TlNbB<sub>2</sub>O<sub>6</sub> in Pna2<sub>1</sub> was studied in r²SCAN, where its K/G equals 1.45, its P-wave velocity V<sub>P</sub> equals 3.81 km/s, its transverse elastic wave velocity v<sub>t</sub> equals 2.28 km/s, its average acoustic velocity equals 2.52 km/s, its Θ<sub>D</sub> equals 314 K and its minimum lattice thermal conductivity equals 0.81 W/(m·K).

Within r²SCAN, Ta<sub>2</sub>Ni<sub>5</sub>Pd<sub>5</sub> in Pmmm (-1% uniaxial strain along [010]) is found to have a lattice parameter a of 3.733 Å, a b-axis lattice constant of 3.810 Å, a c of 11.35 Å, a ρ<sub>calc</sub> of 12.22 g/cc, a mean NN distance of 2.628 Å and a shortest bond length from Ta to its first coordination sphere of 2.560 Å.

Within HSE06, In-site Mg (MgIn) in double perovskite Sr<sub>2</sub>InNbO<sub>6</sub> in P2<sub>1</sub>/c is found to have a charge-state transition level (+/2+) referenced to the VBM of 0.70 eV, a charge-state transition level (+/2+) under the CBM of 4.57 eV, a charge-state transition level (−/+) referenced to the VBM of 0.98 eV and a charge-state transition level (−/+) under the CBM of 4.29 eV.

Within r2SCAN+rVV10, Pb<sub>2</sub>TeI<sub>2</sub> in P-3m1 is found to have a cell volume per atom of 39.2 Å3/atom.

Within SCAN, Ta2V2CN in Pm is found to have an average DOS within approximately ±0.2 eV of the Fermi level of 0.512 states/eV per atom.

Within r2SCAN+rVV10, CsNaTcBr<sub>6</sub> in P-31c is found to have a formation energy from the elements of -1.16 eV per atom.

Within r²SCAN, TiVMnN in I4mm is found to have a Ti 3d PDOS per atom integrated over occupied states of 2.7, an occupied Ti 3d band center relative to the Fermi level of -2.93 eV, a V 3d PDOS per atom integrated over occupied states of 3.9, an occupied V 3d band center relative to the Fermi level of -2.18 eV, a Mn 3d PDOS per atom integrated over occupied states of 5.7 and an occupied Mn 3d band center relative to the Fermi level of -2.70 eV.

Within BLYP, BiSeI in Pnma (remark: it relaxed far from the starting structure) is found to have a cell volume per atom of 56.1 Å3/atom. In experiments on it, the volume is 32.34 Å³/atom (293 K, diffraction).

Ga-site Se (SeGa) in a-In–Ga–Zn–O (14.3 at.% In, 14.3 at.% Ga, 14.3 at.% Zn and 57.1 at.% O) (mean over sites) was studied in HSE06 (remark: this method failed its lab check; a learned potential made the glass), where its Hubbard correlation energy U_eff of the center with charge +2 equals -0.93 eV and its Hubbard correlation energy U_eff of the center with charge +1 equals 2.83 eV.

Within r²SCAN, Ti<sub>3</sub>NbGa<sub>2</sub> in P-3m1 (remark: metallic, and in good metals electrons carry most of the heat) is found to have a K/G of 1.81, a P-wave velocity V<sub>P</sub> of 6.08 km/s, a transverse elastic wave velocity v<sub>t</sub> of 3.43 km/s, an average acoustic velocity of 3.82 km/s, a Θ<sub>D</sub> of 450 K and a minimum lattice thermal conductivity of 1.1 W/(m·K).

Within HSE06, I-42d CuAlSe<sub>2</sub>(110) on an I-42d MgGeP<sub>2</sub>(110) substrate (remark: not checked against measurements) is found to have a VBO (film relative to the substrate) of 0.13 eV and a CBO (film relative to the substrate) of 0.36 eV.

Ta<sub>2</sub>WRe in P4/nmm was studied in r²SCAN, where its current spin polarization P (majority minus minority) equals 0.00 %, its minimum directional plasma frequency equals 4.86 eV, its largest principal plasma frequency equals 5.90 eV, its product of bulk resistivity and electron mean free path equals 14.0 10⁻¹⁶ Ω m², its resistivity–mean free path product along the most favorable axis equals 12.4 10⁻¹⁶ Ω m² and its ρλ along the worst axis equals 18.5 10⁻¹⁶ Ω m².